Computed values

formula; symmetry; system; theory; remark; result; experimental value
TaNi3/BP(110) metal-semiconductor junction; -; -; r2SCAN with HSE06 band edges; this method failed its lab check; "n-type barrier height 1.36 eV; p-type barrier height 0.58 eV"; -
2H-MoS2; No. 194; N_{S}–V_{Mo} pair; HSE06; "the host may rearrange around N_S–v_Mo(-2); the host may rearrange around N_S–v_Mo(-3); N_S–v_Mo(-3) may not be converged; N_S–v_Mo can rearrange into a lower defect"; "(3−/2−) charge transition level above the VBM 1.31 eV; (3−/2−) charge transition level below the CBM 0.13 eV"; -
CrCo; No. 166; -; MACE-MPA-0 (machine-learned potential); -; V/N 10.8 Å³ per atom; -
BeZn3O4; No. 121; -; AFQMC; -; atomization energy per atom 4.334 eV atom⁻¹; -
Ca2Cu(Te2O4F2)(TeO3)2; No. 2; -; r²SCAN; -; "distance to the convex hull 42 meV per atom; atomization energy per atom 4.28 eV atom⁻¹; density 4.53 g/cc; ΔH_f (incl. SOC) -1.774 eV atom⁻¹"; -
a-Ge5Si14Te45S36 (at.%); -; -; r2SCAN+rVV10; a learned potential made the glass; "density 3.948 g/cc; Young's modulus (Y) 15.8 GPa; mean coordination number ⟨r⟩ 2.45; avg. bond length 2.419 Å; ΔE_f -0.239 eV atom⁻¹"; -
Tl2AgSbCl6; No. 14; -; r2SCAN+rVV10; -; "principal component of the electric field gradient at the thallium site -3.09 ×10²¹ V/m²; asymmetry parameter of the electric field gradient at Tl 0.79; principal component of the electric field gradient at the silver site -1.09 ×10²¹ V/m²; asymmetry parameter of the electric field gradient at Ag 0.78; principal component of the electric field gradient at the antimony site 0.41 ×10²¹ V/m²; asymmetry parameter of the electric field gradient at Sb 0.37"; -
Zr5SiSb3; No. 193; dilute Ga solute; r²SCAN; it replaces Si; "solution enthalpy at the solid solubility limit -0.01 eV; solute relaxation volume 1.5 Å³ per solute atom"; -
AuS2Br; C2221; -; r2SCAN+rVV10; -; "calculated lowest direct bandgap 1.04 eV; calculated E_gap with SO coupling 1.01 eV"; -
harmunite (CaFe2O4); -; -; r2SCAN+U; -; "modulus of rigidity 96.3 GPa; Young's modulus (Y) 245 GPa; Poisson's ratio ν 0.27; density 4.80 g/cc; inverse volume compressibility 179 GPa; universal anisotropy factor A_U 0.07"; density = 4.68 g/cm³, bulk modulus = 159 GPa (single crystal, single-crystal X-ray diffraction under pressure)
CuCl; No. 205; -; r²SCAN; -; "F_vib including zero-point energy at 50 K 26 meV per atom; F_vib including zero-point energy at 100 K 21 meV per atom; F_vib including zero-point energy at 200 K -3 meV per atom; F_vib including zero-point energy at 298 K -37 meV per atom; F_vib including zero-point energy at 600 K -186 meV per atom; F_vib including zero-point energy at 1000 K -443 meV per atom"; -
KClF; No. 139; -; r²SCAN; -; E_f -2.02 eV atom⁻¹; -